Computed values

Crystal & Space group & experimental value & Theory & Remark & Result \\
\hline
SnBeCu2Se4 & I-4 & - & DFT-r2SCAN & - & maximum phonon frequency 473 cm^-1; maximum longitudinal phonon frequency at the Gamma point 467 cm^-1; average phonon wavenumber 180 cm^-1; Debye temperature from the mean phonon frequency 346 K; largest phonon DOS gap 183 cm^-1; vibrational zero-point energy 33.5 meV atom⁻¹ \\
PdAs2F12 & P-1 & - & r2SCAN+rVV10 & - & maximum phonon frequency 786 cm^-1; maximum longitudinal phonon frequency at the Gamma point 783 cm^-1; average phonon wavenumber 344 cm^-1; Debye temperature from the mean phonon frequency 661 K; largest phonon DOS gap 80 cm^-1; vibrational zero-point energy 64.0 meV atom⁻¹ \\
Mo2EuKO8 & P-1 & - & DFT-r2SCAN & - & maximum phonon frequency 973 cm^-1; maximum longitudinal phonon frequency at the Gamma point 972 cm^-1; average phonon wavenumber 356 cm^-1; Debye temperature from the mean phonon frequency 683 K; largest phonon DOS gap 213 cm^-1; vibrational zero-point energy 66.2 meV atom⁻¹ \\
Au2PtF8 & P-1 & - & r2SCAN+rVV10 & may be too low, without LO-TO splitting & maximum phonon frequency 601 cm^-1 \\
Mg(H2PO4)2·2H2O & P21/c & - & r2SCAN+rVV10 & - & maximum phonon frequency 3430 cm^-1; maximum longitudinal phonon frequency at the Gamma point 3430 cm^-1; average phonon wavenumber 939 cm^-1; Debye temperature from the mean phonon frequency 1802 K; largest phonon DOS gap 1245 cm^-1; vibrational zero-point energy 174.7 meV atom⁻¹ \\
Ga5Pd & I4/mcm & Debye temperature = 304 K (single crystal, calorimetric, T³ term of normal-state heat capacity) & DFT-r2SCAN & - & maximum phonon frequency 270 cm^-1; average phonon wavenumber 124 cm^-1; Debye temperature from the mean phonon frequency 238 K; largest phonon DOS gap 45 cm^-1; vibrational zero-point energy 23.0 meV atom⁻¹; c_v at 298 K 0.318 kJ/(kg K) \\
Ni2MgP & Pnma & - & DFT-r2SCAN & - & maximum phonon frequency 419 cm^-1; average phonon wavenumber 234 cm^-1; Debye temperature from the mean phonon frequency 449 K; largest phonon DOS gap 42 cm^-1; vibrational zero-point energy 43.5 meV atom⁻¹; c_v at 298 K 0.513 kJ/(kg K) \\
FeCl3 & P312 & FeCl3 (R-3): Debye temperature = 225 K (effective value, from Fe-57 recoil-free fraction, Mössbauer Debye-Waller factor) & r2SCAN+U+rVV10 & - & maximum phonon frequency 346 cm^-1; average phonon wavenumber 187 cm^-1; Debye temperature from the mean phonon frequency 359 K; largest phonon DOS gap 0 cm^-1; vibrational zero-point energy 34.8 meV atom⁻¹; c_v at 298 K 0.568 kJ/(kg K) \\
Mg2RhH5 & P4/nmm & - & DFT-r2SCAN & has imaginary modes & maximum phonon frequency 2022 cm^-1 \\
ZnMnO5P & C2/c & - & r2SCAN+U & - & maximum phonon frequency 1127 cm^-1; maximum longitudinal phonon frequency at the Gamma point 1124 cm^-1; average phonon wavenumber 443 cm^-1; Debye temperature from the mean phonon frequency 850 K; largest phonon DOS gap 150 cm^-1; vibrational zero-point energy 82.4 meV atom⁻¹ \\
YRbO2 & R-3m & - & DFT-r2SCAN & - & maximum phonon frequency 525 cm^-1; maximum longitudinal phonon frequency at the Gamma point 521 cm^-1; average phonon wavenumber 248 cm^-1; Debye temperature from the mean phonon frequency 475 K; largest phonon DOS gap 0 cm^-1; vibrational zero-point energy 46.0 meV atom⁻¹ \\
Ga2Cu2Se3S & C2 & - & DFT-r2SCAN & - & maximum phonon frequency 349 cm^-1; maximum longitudinal phonon frequency at the Gamma point 349 cm^-1; average phonon wavenumber 170 cm^-1; Debye temperature from the mean phonon frequency 327 K; largest phonon DOS gap 28 cm^-1; vibrational zero-point energy 31.7 meV atom⁻¹ \\
Bi4Y2S9 & P-3c1 & - & r2SCAN+rVV10 & - & maximum phonon frequency 320 cm^-1; average phonon wavenumber 160 cm^-1; Debye temperature from the mean phonon frequency 306 K; largest phonon DOS gap 0 cm^-1; vibrational zero-point energy 29.7 meV atom⁻¹; c_v at 298 K 0.270 kJ/(kg K) \\
Zr3CrS8 & R-3m & - & r2SCAN+rVV10 & - & maximum phonon frequency 336 cm^-1; average phonon wavenumber 213 cm^-1; Debye temperature from the mean phonon frequency 409 K; largest phonon DOS gap 0 cm^-1; vibrational zero-point energy 39.6 meV atom⁻¹; c_v at 298 K 0.465 kJ/(kg K) \\
Cs2Al2O9As2 & P-1 & - & DFT-r2SCAN & - & maximum phonon frequency 1078 cm^-1; maximum longitudinal phonon frequency at the Gamma point 1077 cm^-1; average phonon wavenumber 393 cm^-1; Debye temperature from the mean phonon frequency 754 K; largest phonon DOS gap 178 cm^-1; vibrational zero-point energy 73.1 meV atom⁻¹ \\
Rb5NaAs2 & P63/mmc & - & r2SCAN+rVV10 & has imaginary modes; may be too low, without LO-TO splitting & maximum phonon frequency 277 cm^-1 \\